Calculated properties

Crystal & Space group & System & Theory & Remark & Result & observed \\
\hline
M'-type yttrium orthotantalate & - & manganese at the tantalum position & r²SCAN, against HSE06's band edges & - & donor level below the CBM 4.63 eV; acceptor charge transition level referenced to the VBM 1.87 eV; ionisation energy of the defect's deepest level with respect to the closer band edge 2.19 eV & - \\
Nd2B8O15 & P2/c & - & DFT (r2SCAN) & - & minimum B–O interatomic distance 1.41 Å; minimum Nd–O interatomic distance 2.31 Å & - \\
ZnMg5O6 & P4/mmm & biaxial ε_∥ = +3%, (001) plane & RS-DDH & - & theoretical VBM–CBM gap 5.64 eV & - \\
Fr2Pu3S6 & C2/m & - & r²SCAN+rVV10 & - & DOS at the Fermi level (SOC included) 0.82 per eV per atom & - \\
RhRuY4 & I4_1/amd & - & DFT (r2SCAN) & - & volume-normalized absorption cross section of a small nanosphere in water (400–700 nm) 18 μm²/μm³; volume-normalized absorption cross section of a small nanosphere in water (700–1350 nm) 5.8 μm²/μm³ & - \\
crystalline ReZr on amorphous Al2O3 with 2 O/nm² between them & - & - & r²SCAN with HSE06 band edges & a learned potential made the glass; doubtful & barrier height Φ_Bp 4.715 eV & - \\
YBaSe2 & R3m & - & r²SCAN+rVV10 & - & density of states at the Fermi level 0.60 per eV per atom & - \\
TiMnO4 & Pmn2_1 & - & r²SCAN+U & - & ΔE_f -2.56 eV atom⁻¹ & - \\
Pt2Rh5Ru2 & P-1 & - & DFT (r2SCAN) & - & reflectivity (450 nm) 77 %; reflectivity (550 nm) 80 %; reflectivity (633 nm) 81 %; reflectivity (650 nm) 81 % & - \\
Sc4Pd2CuZn & R-3m & - & DFT (r2SCAN) & - & unscreened Drude ħω_p 4.69 eV; minimum unscreened plasma energy over polarizations 4.63 eV; ħω of the lowest plasmon 13.16 eV; negative of the ratio of the real to the imaginary part of the permittivity at 633 nm 0.62; solar energy absorption of an opaque layer 39 %; visible light transmission (VLT) through a 10 nm film 58 % & - \\
Pt6PdCoGe4 & Pm & - & DFT (r2SCAN) & - & theoretical VBM–CBM gap 0.00 eV & - \\
cubic perovskite strontium ferrate(IV) & Pm-3m & biaxial ε_∥ = +1%, (111) plane & DFT (r2SCAN) & - & theoretical VBM–CBM gap 0.00 eV & SrFeO3 (Pm-3m): band gap 0.0 eV (film, ellipsometry) \\